Calculated properties

Within PBEsol, NaMgBN2 (space group I-4m2) is found to have a theoretical band-gap energy of 1.83 eV.
Within HSE06, BaMnSi3O9 (space group P-6c2) is found to have a theoretical band-gap energy of 4.12 eV.
C14H10O4Sn (space group P-1) was studied in r²SCAN+rVV10, where its theoretical band-gap energy equals 2.35 eV.
Within HSE06, CuInUSe3 (space group Cmcm) is found to have a theoretical band-gap energy of 1.25 eV.
Tl2TeBr6 (space group P4/mnc) was studied in B3LYP, where its theoretical band-gap energy equals 3.29 eV. Experiment gives it an optical gap of 2.06 eV (optical).
Within PBEsol, Tl2MnSnTe4 (space group I-42m) (+2% (001) biaxial strain) is found to have a theoretical band-gap energy of 0.24 eV.
Within HSE06, Nb3SCl7 (space group P3m1) is found to have a theoretical band-gap energy of 1.73 eV.
Ba2PbTiO6 (space group Fm-3m) was studied in HSE06, where its theoretical band-gap energy equals 2.95 eV.
Within HSE06, HfGeTe (space group P4/nmm) is found to have a theoretical band-gap energy of 0.00 eV.
Within r²SCAN+U, BaMoOF4 (space group Pbcm) is found to have a theoretical band-gap energy of 1.23 eV.
Within HSE06, Hf3TiC4 (space group Cmmm) is found to have a theoretical band-gap energy of 0.00 eV.
Within r2SCAN, Rh3Si2 (space group P-3m1) is found to have a theoretical band-gap energy of 0.00 eV.
Within GW (G0W0 from r²SCAN), CdSiCl6 (space group R-3) is found to have a theoretical band-gap energy of 4.64 eV.
Within HSE06, Ba2TbInS5 (space group Cmc21) (remark: 4f levels left out) is found to have a theoretical band-gap energy of 2.70 eV.
SeS (space group P1) was studied in HSE06, where its theoretical band-gap energy equals 2.22 eV.
Within HSE06, VWO4 (space group Pbcn) is found to have a theoretical band-gap energy of 0.00 eV.
CsKIn2O2 (space group Cm) (+3.6% shear strain between [001] and [010]) was studied in GLLB-SC, where its theoretical band-gap energy equals 1.94 eV.
Within HSE06, Cs2FeTe3 (space group Cmcm) is found to have a theoretical band-gap energy of 0.00 eV.
Within HSEsol, Ga4TeSeS2 (space group Cm) is found to have a theoretical band-gap energy of 1.66 eV.
Within r²SCAN+U, Cd2CoNpO6 (space group P21/c) is found to have a theoretical band-gap energy of 1.91 eV.
Within r2SCAN, Cu2HgSnSe4 (space group I-4) is found to have a theoretical band-gap energy of 0.00 eV. In experiments on Cu2HgSnSe4 (stannite, I-42m), the band gap is 0.17 eV (300 K, direct).
Au2B2SeS3 (space group C2) was studied in r2SCAN, where its theoretical band-gap energy equals 1.70 eV.
Within r²SCAN+D3(BJ), HfTiSn2C4 (space group P3m1) is found to have a theoretical band-gap energy of 1.35 eV.
UPt2Ge2 (space group P4/nmm) was studied in r2SCAN, where its theoretical band-gap energy equals 0.00 eV. Measurements on it find a band gap of 0 eV (CaBe2Ge2 type, a metal, no gap).